Computed values

Compound & Space group & System & Functional & Calculated band gap [eV] & measured \\
\hline
AlBP$_2$ & Pmn2$_1$ & +0.75% uniaxial strain along [100] & PBEsol & 0.48 & - \\
Fe2Mn & C2/m & +3% uniaxial strain along [010], other dimensions held & HSE03 & 0.00 & - \\
Ba3Mn2WO9 & P-3m1 & - & HSE06 & 0.00 & - \\
strontium niobium oxide SrNb$_2$O$_6$ & Pnma & - & HSE06 & 4.44 & SrNb2O6 (P21/c): band gap 4.18 eV (powder, UV-vis diffuse reflectance absorption edge) \\
Ta3SeCl7 & P3m1 & - & HSE06 & 1.64 & - \\
Ca2NiIr4Ge3 & P-4m2 & - & r2SCAN & 0.00 & - \\
La(CN$_2$)F & Cmcm & - & HSE06 & 3.97 & - \\
ordered Hg$_{0.5}$Cd$_{0.5}$ReO$_4$ & C2/m & - & r2SCAN+rVV10 & 3.08 & - \\